Simulation summary

Sc2Zr in R32 by r2SCAN → net spin moment 0.14 μ_B/atom
Sc5PdAl4 in P4/mmm by r2SCAN → palladium electric field gradient (V_zz) -3.97 ×10²¹ V/m², η of the EFG at Pd 0.00, size of the Pd NMR quadrupolar coupling C_Q 63.4 MHz, highest ν_NQR(Pd) 19.0 MHz
Sm-type Gd by r2SCAN → unscreened plasma frequency 2.44 eV, Fermi-surface rms average of v_F 3.22 ×10⁵ m/s, figure of merit ρ_0λ 28.0 ×10⁻¹⁶ Ω m², lowest plasma frequency ω_p 1.47 eV, ω_p,max 2.80 eV, ρ_0λ along the best axis 21.4 ×10⁻¹⁶ Ω m²
U2Cm3O10 in Cm by r2SCAN+U → energy above the convex hull 14 meV per atom, density ρ 11.35 g/cm^3
Nb2V4O9(11-1) in Cc by r2SCAN (remark: may be polar) → surface formation energy 1.51 J/m^2
Zr3STe5 in P3m1 by r2SCAN+rVV10 → length of lattice vector a 3.932 angstrom, c 19.88 angstrom, density ρ 5.888 g/cm^3, average distance from each atom to its closest neighbor 2.829 angstrom
β-SeO2, under biaxial strain of -1.6% in the (001) plane by rVV10 → mean atomic volume 14.5 Å³/atom; vs expt.: unstrained SeO2 (P42/mbc): volume 14.58 Å³/atom (139 K, diffraction)
Y5Au2Bi in I4/mcm by r2SCAN → spectral extent of optical hyperbolicity 0.00 eV, average interband dielectric loss factor ε″ over the 800–2500 nm band 33
AgBSe2 in Cc by r2SCAN → average QTAIM atomic volume of Ag 22.7 Å3, average QTAIM atomic volume of B 9.1 Å3, average QTAIM atomic volume of Se 30.7 Å3
YbPdGe in Imm2 by r2SCAN → DOS at E_F 1.23 per eV per atom
AgGaOS in P21/c by HSE06 → mean atomic volume 18.7 Å³/atom
Mg4Ni5Sn6 in R3m by r2SCAN → mean atomic volume 18.8 Å³/atom